First-principles data

According to DFT (r2SCAN), O₁₈Pa₅Sr₅ (P-1, No. 2) has a volume magnetization μ0M of 0.026 T and a spin polarisation at the Fermi level of -71 %.
According to r2SCAN+U, Na₂O₁₃P₂V₃ (Pccn, No. 56) has a volume magnetization μ0M of 0.046 T.
At the DFT (r2SCAN) level, Co₉Cr₂Ti (R3m, No. 160) shows a volume magnetization μ0M of 0.45 T and a spin polarisation at the Fermi level of -69 %.
At the DFT (r2SCAN) level, CrMn₃Na₄Se₈ (R-3m, No. 166) shows a volume magnetization μ0M of 0.51 T and a spin polarisation at the Fermi level of 100 %.
According to DFT (r2SCAN), Rh2VGe (I4/mmm) has a volume magnetization μ0M of 0.28 T and a spin polarisation at the Fermi level of 50 %.
At the DFT (r2SCAN) level, As₃Mn₄ (C2/m, No. 12) shows a volume magnetization μ0M of 0.41 T and a spin polarisation at the Fermi level of 26 %.
At the r2SCAN+rVV10 level, C₃₀H₂₂Cl₂CuN₂O₁₂ (P-1, No. 2) shows a volume magnetization μ0M of 0.017 T.
According to DFT (r2SCAN), AlNi₂Pt₆ (P4₂/mnm, No. 136) has a volume magnetization μ0M of 0.22 T and a spin polarisation at the Fermi level of -29 %.
At the DFT (r2SCAN) level, Ni7Si (Fm-3m) shows a volume magnetization μ0M of 0.51 T and a spin polarisation at the Fermi level of -64 %.
At the r2SCAN+rVV10 level, Rb₂Se₄UY (P2/m, No. 10) shows a volume magnetization μ0M of 0.14 T.
At the DFT (r2SCAN) level, As₄Fe₃Pt (Pm, No. 6) shows a volume magnetization μ0M of 0.21 T and a spin polarisation at the Fermi level of -6 %.
At the r2SCAN+U+rVV10 level, Cl₈Fe₂KMg (C2/m, No. 12) shows a volume magnetization μ0M of 0.33 T and a spin polarisation at the Fermi level of -100 %.
According to DFT (r2SCAN), Ag₂InMnS₄ (I-4, No. 82) has a volume magnetization μ0M of 0.25 T and a spin polarisation at the Fermi level of 100 %.
According to r2SCAN+rVV10, HgOsCl5 (P-1) has a volume magnetization μ0M of 0.020 T and a spin polarisation at the Fermi level of -66 %.
According to r2SCAN+U, F₆Li₂W (P4₂/mnm, No. 136) has a volume magnetization μ0M of 0.23 T.
According to DFT (r2SCAN), CoRuScZr (P4mm, No. 99) has a volume magnetization μ0M of 0.074 T and a spin polarisation at the Fermi level of 28 %.
According to r2SCAN+U, Bi2Fe2O7 (Fd-3m) has a volume magnetization μ0M of 0.69 T and a spin polarisation at the Fermi level of 100 %.
According to DFT (r2SCAN), Mg2CrN3 (Cmc21) has a volume magnetization μ0M of 0.17 T.
At the r2SCAN+U level, PbCuPdF6 (C2) shows a volume magnetization μ0M of 0.082 T.
At the DFT (r2SCAN) level, AgNi₂Pt₃ (P4/mmm, No. 123) shows a volume magnetization μ0M of 0.40 T and a spin polarisation at the Fermi level of -57 %.
At the DFT (r2SCAN) level, Ca₃Ni₈Y (R3m, No. 160) shows a volume magnetization μ0M of 0.089 T and a spin polarisation at the Fermi level of -32 %.
At the r2SCAN+rVV10 level, Y6AlBi2 (P-62m) shows a volume magnetization μ0M of 0.26 T and a spin polarisation at the Fermi level of -71 %.
At the DFT (r2SCAN) level, FePd₃ (R-3m, No. 166) shows a volume magnetization μ0M of 0.83 T and a spin polarisation at the Fermi level of -55 %. As measured, FePd3 (Pm-3m) has a saturation moment per atom of 1.09 μB (experimental moment per formula unit).
According to DFT (r2SCAN), Co₂PtY₃ (P4/mmm, No. 123) has a volume magnetization μ0M of 0.11 T and a spin polarisation at the Fermi level of 39 %.
At the DFT (r2SCAN) level, O₄RhZn₂ (P4₁22, No. 91) shows a volume magnetization μ0M of 0.15 T and a spin polarisation at the Fermi level of -100 %.
At the DFT (r2SCAN) level, Ca2NiRh4Sb3 (P-4m2) shows a volume magnetization μ0M of 0.066 T and a spin polarisation at the Fermi level of -7 %.
At the r2SCAN+rVV10 level, Cl₈Na₃Tc (C222, No. 21) shows a volume magnetization μ0M of 0.077 T and a spin polarisation at the Fermi level of 100 %.
According to r2SCAN+U, orthorhombic yttrium nickelate perovskite has a volume magnetization μ0M of 0.22 T and a spin polarisation at the Fermi level of 100 %.
At the DFT (r2SCAN) level, Ce₅Sn₃ (I4/mcm, No. 140) shows a volume magnetization μ0M of 0.41 T.
According to DFT (r2SCAN), CoGeRhV (I-4m2, No. 119) has a volume magnetization μ0M of 0.23 T and a spin polarisation at the Fermi level of 39 %.
According to DFT (r2SCAN), Ga₅La₂Ni₃ (Ibam, No. 72) has a volume magnetization μ0M of 0.018 T and a spin polarisation at the Fermi level of -5 %.
At the DFT (r2SCAN) level, Mo₂Ni₃Pt₃ (Immm, No. 71) shows a volume magnetization μ0M of 0.12 T and a spin polarisation at the Fermi level of -12 %.